Simulation summary

Formula & Space group & System & Method & Remark & Result & observed \\
\hline
AlGa3S4Br4 & Cm & - & rVV10 & doubtful & hole mass (harmonic mean over directions) 1.183 m_e & - \\
Ba4Zn6TlGaSn8 & I-42m & - & DFT-PBEsol & - & volume 25.7 Å³/atom & - \\
KWSbO6 & Ima2 & - & DFT-r2SCAN & - & volume 15.2 Å³/atom & - \\
Y3SbTe2 & Immm & - & r2SCAN+rVV10 & - & absorption of a small sphere in water (400 to 700 nm) 12 μm²/μm³; absorption of a small sphere in water (700 to 1350 nm) 23 μm²/μm³ & - \\
LaYFe4 & F-43m & - & r2SCAN+SOC & - & orbital moments (spins along a, La) -0.016 μB; orbital moments (spins along a, Y) -0.004 μB; orbital moments (spins along a, Fe) 0.029 μB & - \\
ZnAgAsO4 & Cmcm & - & DFT-PBEsol & - & theoretical smallest direct gap 1.157 eV & - \\
HfFe2Pd9 & P4/mmm & - & DFT-r2SCAN & - & plasma frequency 3.77 eV; rms Fermi velocity 4.59 ×10⁵ m/s; resistivity times mean free path 19.4 ×10⁻¹⁶ Ω m²; lowest plasma frequency 3.07 eV; highest plasma frequency 4.07 eV; resistivity times mean free path along best axis 17.0 ×10⁻¹⁶ Ω m² & - \\
CsLiZnSe2 & I-4m2 & - & HLE16 & - & mean electron mass 0.34 m_e & - \\
CsLaO2 & R-3m & - & LAK & - & theoretical smallest direct gap 3.002 eV & - \\
C16H12O2S2 & P21/c & - & r2SCAN+rVV10 & - & volume 10.1 Å³/atom & volume 10.63 Å³/atom (298 K, diffraction) \\
Y3RuAl3Sn2 & P-62m & - & DFT-r2SCAN & - & bulk modulus 83 GPa & - \\
diyttrium triselenide(103) & Fddd & Y2Se3-terminated, with Y2Se3 beneath, from the bulk band edges & DFT-HSE06 & - & surface electron affinity 3.72 eV & - \\